compound & space group & system & theory & remark & result & experiment \\
\hline
LuCu2O4 & C2/c & - & DFT (r2SCAN) & - & stiffness coefficient c$_{44}$ 68.4 GPa; stiffness coefficient c$_{55}$ 80.9 GPa; stiffness coefficient c$_{66}$ 75.1 GPa; stiffness coefficient c$_{15}$ -33.1 GPa; stiffness coefficient c$_{25}$ -3.3 GPa; stiffness coefficient c$_{35}$ 21.5 GPa & - \\
film of cubic In$_2$O$_3$ (100) on cubic Ca$_2$Ta$_2$O$_7$ (100) & - & - & r2SCAN+rVV10 with HSE06 band edges & - & hole barrier from the film into the substrate -1.39 eV; electron barrier from the substrate into the film -2.50 eV & - \\
tetragonal Sr$_4$SbAsO & I4mm & Ni dopant on a Sr site, site 4b, x/a = 0, y/b = 0.5, z/c = 0.16 & r2SCAN+rVV10 with HSE06 band edges & - & PL FWHM (300 K, electron capture, initial charge 0) 0.35 eV & - \\
pyrite-type GeO$_2$ & - & - & MACE-MPA-0 (machine-learned potential) & - & mean atomic volume 9.0 Å³/atom & GeO2 (P42/mnm): volume = 9.21 Å³/atom (diffraction) \\
orthorhombic LaCr$_2$CmO$_6$ & Pmc2$_1$ & - & hybrid DFT (HSE06) & - & computed E$_g$ (direct) 4.40 eV; bandgap calculated with spin–orbit coupling (SOC) 4.28 eV & - \\
Zn4(P2S6)3 & C2/m & F on S's site, site 8j at 0.08 0.35 0.34, in the growth that favours it most & r2SCAN+rVV10 with HSE06 band edges & - & formation energy at the VBM for charge state +1 -0.01 eV; formation energy at the VBM for charge state 0 2.08 eV; formation energy at the VBM for charge state -1 3.48 eV & - \\
ZrAs2 & Pnma & electrons & r2SCAN + spin-orbit coupling & The undoped crystal's own electrons and holes change the coefficient by 10 μV/K or more up to 10²¹ per cm³ at 300 K, up to 10²¹ at 600 K and up to 10²¹ at 900 K, and the second set's often at heavier doping and lower temperature too. Those values hang on the overlap, and on giving electrons and holes the same relaxation time. r2SCAN can close a real gap. HSE06 gives these bands no gap & Seebeck coefficient at 600 K and a carrier concentration of 1e+18 cm⁻³ -15 μV/K; Seebeck coefficient at 600 K and a carrier concentration of 1e+19 cm⁻³ -16 μV/K; Seebeck coefficient at 600 K and a carrier concentration of 1e+20 cm⁻³ -19 μV/K; Seebeck coefficient at 600 K and a carrier concentration of 1e+21 cm⁻³ -30 μV/K & - \\
triclinic AgTiF$_6$ & P-1 & - & DFT (r2SCAN) & - & nearest-neighbour bond length d(Ti–F) 1.83 Å; nearest-neighbour bond length d(Ag–F) 2.11 Å & - \\
Y2ZrGeTe6 & C2 & - & r2SCAN+rVV10 & - & total magnetic moment per atom 0.00 μB/atom & - \\
tetragonal BeCdSn$_2$P$_4$ & I-4 & holes & HSE06 + spin-orbit coupling & - & Seebeck coefficient at 900 K and a carrier concentration of 1e+18 cm⁻³ 656 μV/K; Seebeck coefficient at 900 K and a carrier concentration of 1e+19 cm⁻³ 459 μV/K; Seebeck coefficient at 900 K and a carrier concentration of 1e+20 cm⁻³ 270 μV/K; Seebeck coefficient at 900 K and a carrier concentration of 1e+21 cm⁻³ 120 μV/K & - \\
double perovskite La$_2$ZnTiO$_6$ & - & F dopant on an O site, 4e site (0.34, 0.22, 0.04) & r2SCAN with HSE06 band edges & further charges may be stable & charge-state transition level (+/0) referenced to the VBM 3.89 eV; charge-state transition level (+/0) under the CBM 0.80 eV & - \\
monoclinic Ni$_3$RhZn & P2$_1$/m & - & DFT (r2SCAN) & - & ω$_p$ 4.35 eV; √⟨v_F²⟩ 3.11 ×10⁵ m/s; ρ$_{0λ}$ product 10.4 ×10⁻¹⁶ Ω m²; lowest Drude plasma frequency 3.92 eV; Drude plasma energy (maximum over directions) 4.65 eV; ρλ along the most favorable axis 8.65 ×10⁻¹⁶ Ω m² & - \\
triclinic C$_{13}$H$_{21}$Cl$_2$FN$_2$Pd & P-1 & - & r2SCAN+rVV10 & - & F-site V$_{zz}$ 7.57 ×10²¹ V/m²; asymmetry parameter of the electric field gradient at F 0.13 & - \\
TiRh8Sn2 & Immm & - & hybrid DFT (HSE06) & - & computed E$_{gap}$ 0.00 eV & - \\
monoclinic Bi$_2$Te$_2$O$_7$ & C2/m & holes & r2SCAN + spin-orbit coupling & - & (S²σ/τ)_max at room temperature 14 ×10¹⁰ W/(m K² s); (S²σ/τ)_max at T = 600 K 23 ×10¹⁰ W/(m K² s); (S²σ/τ)_max at T = 900 K 27 ×10¹⁰ W/(m K² s) & - \\
orthorhombic SrSbF$_5$ & Pbcm & - & DFT (r2SCAN) & - & hydrostatic pressure coefficient of the energy gap -8.7 meV/GPa; computed volume deformation potential of the band gap a$_V$ 0.39 eV; computed logarithmic volume derivative of the minimum direct bandgap -0.77 eV; bulk modulus 44.2 GPa & - \\
ZrTiN2 & R-3m & - & DFT (r2SCAN) & - & interband ε$_2$ at 3 eV 1.8; interband ε$_2$ at 5 eV 5.9 & - \\
orthorhombic ThHf$_2$N$_4$ & Cmcm & - & DFT (r2SCAN) & - & interband ε$_2$ at 0.5 eV 0.04; interband ε$_2$ at 0.75 eV 0.15; interband ε$_2$ at 1 eV 1.1; interband ε$_2$ at 1.25 eV 1.7; interband ε$_2$ at 1.5 eV 2.4; interband ε$_2$ at 2 eV 2.7 & - \\
Ba5SrPd4 & C2/m & - & DFT (r2SCAN) & - & ρλ figure of merit along the worst transport axis 49.7 ×10⁻¹⁶ Ω m²; spin polarization of the current 12 % & - \\
BaSr2RhO6 & P21/c & - & DFT (r2SCAN) & has imaginary modes & most imaginary phonon frequency -82 cm^-1; maximum phonon frequency 662 cm^-1 & - \\
ThSiTe & I4/mmm & - & r2SCAN+rVV10 & - & L* 69; CIELAB a* -1; b* -8; C*$_{ab}$ 8 & - \\
a-Si–B–Al–Li–O (20.8 at.% Si, 9.3 at.% B, 3.7 at.% Al, 3.3 at.% Li and 62.8 at.% O) & - & - & r2SCAN+rVV10 & a learned potential made the glass & harmonic phonon specific heat at 500 K 1.06 kJ/(kg K); harmonic phonon specific heat at 600 K 1.13 kJ/(kg K) & - \\
Y2Cu3AgGe4 & P-4m2 & - & DFT (r2SCAN) & - & ρλ figure of merit along the worst transport axis 18.6 ×10⁻¹⁶ Ω m² & - \\
kagome-staircase Ni$_3$V$_2$O$_8$ & - & - & DFT (r2SCAN) & the magnetic order is undecided & maximum on-site magnetic moment 1.61 Bohr magnetons; magnetization 0.17 T; energy of the lowest non-ferromagnetic order relative to the ferromagnetic state -2 meV per magnetic atom & ordered moment = 2.28 μB (single crystal, for Ni, 0.1 K, single-crystal neutron diffraction) \\